Simulation summary

orthorhombic Sr2MgBiP in Cmc21 | HSE06 + spin-orbit coupling | Seebeck coefficient α at 600 K without doping: -16 μV/K | Seebeck coefficient α at 900 K without doping: -54 μV/K
trigonal Zr(HPO3)2 in P-3 | HSE06 | calculated VBM–CBM gap: 6.22 eV
orthorhombic CuPS in Pnma, Te dopant on a P site, 1 in 8 | r²SCAN | energy of substitution: 1.54 eV
bloedite (Na2Mg(SO4)2·4H2O) | r²SCAN | Fröhlich coupling constant α for electrons: 3.19 | stabilisation energy of the electron polaron: 199 meV | electron effective mass including polaronic renormalisation: 1.0 m₀ | effective longitudinal optical phonon frequency: 59 meV
orthorhombic Sr5CaNi3Si9 in Amm2 | PBEsol | volume: 20.8 Å³/atom
alpha-Mg2SiO4 | PBE | cell parameter a: 10.324 angstrom | b lattice parameter: 6.046 angstrom | cell parameter along the c axis: 4.800 angstrom [experiment: a = 10.213, b = 5.985, c = 4.752 Å (295 K, diffraction, on the paper's own axes)]
ZnSe/Al0.4375Ga0.5625As on GaAs(110) | HSE06 + spin-orbit coupling | valence band offset ΔEv (positive if lower in Al0.4375Ga0.5625As): -0.777 eV | calculated energy gap of ZnSe: 2.318 eV | calculated energy gap of Al0.4375Ga0.5625As: 1.921 eV
tetragonal Er2CdGe2 in P4/mbm | r²SCAN | wavelength of the dip in R(λ): 690 nm | R_min at the reflectivity dip: 45 %
glassy Al–Hf–Si–O–N (29.7 at.% Al, 6.6 at.% Hf, 2.7 at.% Si, 56 at.% O and 4.9 at.% N) | r2SCAN+rVV10 (remark: a learned potential made the glass; this method failed its lab check; its conductivities tend to be low) | κAF at room temperature: 1.12 W m-1 K-1 | thermal diffusivity α at room temperature: 0.452 mm²/s
monoclinic Li4NiGeO6 in C2 | r2SCAN+U shifted to the HSE06 gap | threshold energy for direct absorption of 1 per micrometer: 3.56 eV | calculated optical absorption onset relative to Eg: 0.37 eV | threshold energy for direct absorption of 10 per micrometer: 3.62 eV | α_direct at λ = 589 nm: 0.00 per μm | limiting efficiency of a 0.5-micrometre-thick solar cell based on the direct absorption spectrum: 0.9 %
monoclinic CaTiGeO5 in C2/c, p-type conduction | HSE06 + spin-orbit coupling | Seebeck coefficient at room temperature and a carrier concentration of 1e+18 cm⁻³: 737 μV/K | Seebeck coefficient at room temperature and a carrier concentration of 1e+19 cm⁻³: 539 μV/K | Seebeck coefficient at room temperature and a carrier concentration of 1e+20 cm⁻³: 343 μV/K | Seebeck coefficient at room temperature and a carrier concentration of 1e+21 cm⁻³: 158 μV/K
tetragonal Li2TlPS4 in I-42m | r2SCAN + spin-orbit coupling | SOC-corrected r2SCAN band gap: 2.33 eV
monoclinic Mg2CdSe3 in Cc | r²SCAN | n (E ∥ b): 2.194 | index of refraction (polarization at polar angle 83° from z, azimuth 180° from x): 2.196 | index of refraction (polarization at polar angle 7° from z, azimuth 0° from x): 2.200
Mg4IrCu in I422 | PET-OMAD-S (machine-learned potential) | wavenumber of the lowest-lying optical phonon at the Brillouin zone centre (negative if imaginary): 102.2 cm^-1
rhombohedral K3Ce3HfSe8 in R-3m | r2SCAN+rVV10 | magnetization M: 0.20 μ_B/atom
C8H4F3N in P21/c | r2SCAN+rVV10 | valence-band separation Ev1 − Ev2: 0.00 eV